Ba2Sn3O8 in C2/m, free holes by HSE06 + spin-orbit coupling => 600 K Seebeck coefficient when doped to 1e+18 carriers per cubic centimeter 719 μV K⁻¹, 600 K Seebeck coefficient when doped to 1e+19 carriers per cubic centimeter 521 μV K⁻¹, 600 K Seebeck coefficient when doped to 1e+20 carriers per cubic centimeter 323 μV K⁻¹, 600 K Seebeck coefficient when doped to 1e+21 carriers per cubic centimeter 133 μV K⁻¹
ScPtBi in F-43m by the relaxation of a second structure type (r2SCAN) => change in DFT band gap on transformation to the ZrBeSi-type structure 0.00 eV, relative volume change on going to the ZrBeSi-type phase -6.3 %
aluminium tantalate in I41md by r²SCAN => high-frequency dielectric constant 4.31, vibrational part of the static dielectric constant 25.2, refraction index 2.07, birefringence 0.027, sub-bandgap reflectance 0.122, optical polarizability 7.74 Å³ per formula unit
Sc11Nb3O24 in P1, (12-1) surface plane by band alignment (HSE06, as a correction to r2SCAN+rVV10) (remark: a learned potential puts a cut that couldn't be used 0.21 J/m² lower) => lowest energy barrier for charge injection from rutile-phase TiO2 with the HSE06 hybrid functional -0.58 eV, VBO relative to rutile TiO2 (HSE06, positive for a VBM below that of the rutile) -0.58 eV, ΔE_c vs rutile TiO2 (HSE06, most stable face) 1.99 eV
Ba4GeSiS8 in Pmc21 by r2SCAN+rVV10 => S 3p orbital occupancy per atom 5.0, S 3p-band center vs. VBM (occupied states) -1.73 eV
C8H8Cu2N8 in P21/c, H vacancy, site 4e at 0.07 0.01 0.85 by r2SCAN+rVV10 with HSE06 band edges (remark: further charges may be stable) => number of unpaired electrons per defect of charge 0 1, number of unpaired electrons per defect of charge -1 0.00
BaHgS2 in Pmc21 by r2SCAN+rVV10 => E_above_hull 0.0 meV per atom, E_coh 3.68 eV atom⁻¹, mass density 6.01 g/cm^3, energy of formation including the spin-orbit interaction -1.410 eV atom⁻¹ [experiment: density 5.92 g/cm³ (measured density)]
dilead molybdate in I4mm by GW (G0W0 from HSE06) => theoretical band gap 4.31 eV [experiment: Pb2MoO5 (C2/m): band gap 4.25 eV (single crystal, optical absorption edge)]
Sc2HfZrP4 in P2/m by r²SCAN => minimum hafnium–phosphorus bond distance d_min 2.63 Å, minimum scandium–phosphorus bond distance d_min 2.63 Å, minimum zirconium–phosphorus bond distance d_min 2.65 Å
Fe7Ni in I4/mmm by r²SCAN => minimum Fe–Fe interatomic distance 2.47 Å, minimum iron–nickel bond distance d_min 2.47 Å
Rb2SnTe3 in P-1 by r2SCAN+rVV10 => electric field gradient (EFG) V_zz at tin nuclei 10.6 ×10²¹ V/m², η of the EFG at Sn 0.91
cubic cadmium sulfide (100) on top of zinc aluminum telluride (100) by r2SCAN+rVV10 => work of separation 1.57 J/m², minimum distance across the interface d_min 2.22 Å, interface dipole potential step ΔV 0.60 eV
C2H10N2O6P2Zn2 in P21/c, H vacancy, site 4e at 0.14 0.58 0.93 by HSE06 (remark: further charges may be stable) => (+/0) thermodynamic transition level above the valence band edge 3.00 eV, (+/0) thermodynamic transition level below the conduction band edge 4.10 eV, (0/−) thermodynamic transition level above the valence band edge 5.23 eV, (0/−) thermodynamic transition level below the conduction band edge 1.87 eV
C6H8MnO4S2 in P21212 by r2SCAN+rVV10 => theoretical band gap 3.12 eV
lead cyanamide in Pnma by r2SCAN+rVV10 => mass density 6.60 g/cm^3, signed distance to the hull of all other phases (positive above) 54 meV per atom, E_coh 5.06 eV atom⁻¹ [experiment: density 6.8 g/cm³]
Cd4As2IBr in I-42m by r2SCAN+rVV10 => mass density 5.28 g/cm^3, signed distance to the hull of all other phases (positive above) 45 meV per atom, E_coh 2.18 eV atom⁻¹
orthorhombic disilicon dinitride oxide, Mn_i migration, q = 0, unpaired electrons: 3 by HSE06 (remark: In HSE06 the form with 5 unpaired electrons is 0.12 eV lower, and its own barrier is 0.47 eV) => migration energy along [0 0 1] 0.51 eV
Sc3Mg3Pd2 in P-62m by r²SCAN => Sc 3d projected DOS at the Fermi level (states/eV per Sc atom) 0.98, Pd 4d projected DOS at the Fermi level (states/eV per Pd atom) 0.083
Y2CrSbO7 in Imma by r2SCAN+U => a-axis hole mass m_h,a 1.4 m0, effective hole mass along the crystallographic c axis 2.0 m0, b-axis hole effective mass 3.4 m0
Sc2HfN2 in R-3m by r²SCAN => bulk resistivity times mean free path along the axis where the product is largest 40.3 ×10⁻¹⁶ Ω m²
Li2CdSi in P63/mmc, (0001) surface plane by r2SCAN+rVV10 => specific surface energy 0.54 J/m²
NiAs-type scandium monotelluride, uniaxially strained by -2% along [1-100] by r²SCAN => lowest optical phonon frequency at Γ (imaginary shown as negative) 119.2 cm⁻¹
Y3AuAl3Ge2 in P-62m by PET-MAD-S 1.6 (machine-learned potential) => shear modulus (VRH average) 45.64 GPa, polycrystalline Young's modulus (Hill) 115.9 GPa, elastic stiffness c11 123.4 GPa, elastic stiffness c12 63.43 GPa, elastic stiffness c13 50.91 GPa, elastic stiffness c33 182.7 GPa
Bi6Ti3TeO18 in P1, nitrogen replacing oxygen (N_O), 1a (0.39, 0.36, 0.41) by DD-RSH-CAM => (+/0) thermodynamic transition level above the valence band edge 1.89 eV, (+/0) thermodynamic transition level below the conduction band edge 2.51 eV, (0/−) thermodynamic transition level above the valence band edge 2.15 eV, (0/−) thermodynamic transition level below the conduction band edge 2.25 eV